Calculated properties

amorphous Mo42Cu36Al22 / r²SCAN (remark: a learned potential made the glass; the alloy has partly unmixed) / harmonic specific heat at 500 K 0.350 J g⁻¹ K⁻¹ / harmonic specific heat at 600 K 0.353 J g⁻¹ K⁻¹
RuTl3Br7 (P1, triclinic) / r²SCAN+rVV10 / average net Bader charge per Tl atom 0.70 e / average net Bader charge per Ru atom 1.07 e / average net Bader charge per Br atom -0.46 e
Pt3CdO6 (Cmmm, orthorhombic) / r²SCAN / ω_max 727 cm-1 / frequency of the highest longitudinal optical (LO) mode at the Γ point 695 cm-1 / phonon band centre 383 cm-1 / Debye temperature θ_D from the average phonon frequency 735 K / width of the largest phonon bandgap 22 cm-1 / zero-point vibrational energy (ZPVE) 71.2 meV atom⁻¹
Ga4As3P (P-43m, cubic) / GGA-PBEsol / calculated electronic band gap 0.74 eV; vs experiment: Ga4As3P (alloy, F-43m): band gap = 1.72 eV (film, photoluminescence)